DFT results

Compound	Symmetry	System	lab value	Functional	300 K electron mobility averaged over x, y and z [cm²/(V s)]	Average electron mobility μe parallel to the strain plane at 300 K [cm²/(V s)]	300 K hole mobility μp, avg. over crystal directions [cm²/(V s)]	Hole mobility at 300 K averaged over directions in the strained plane [cm²/(V s)]	Hole mobility μh normal to the plane of strain at 300 K [cm²/(V s)]
CuAu-ordered Ga0.5Al0.5N	P-4m2, tetragonal	biaxial ε∥ = +1.6%, (001) plane	Ga0.5Al0.5N (alloy, P63mc): electron mobility = 33.6 cm²/(V s) (film, doped, 1.4e+18 carriers per cm³, 295 K, Hall mobility, van der Pauw Hall effect); Ga0.5Al0.5N (alloy, wurtzite, P63mc): hole mobility = 2.7 cm²/(V s) (film, 2.2e+17 carriers per cm³, p-type, Mg-doped, on AlN/sapphire template)	PBEsol on HSE06 bands + SOC	1050	1134	36.20	35.30	38.01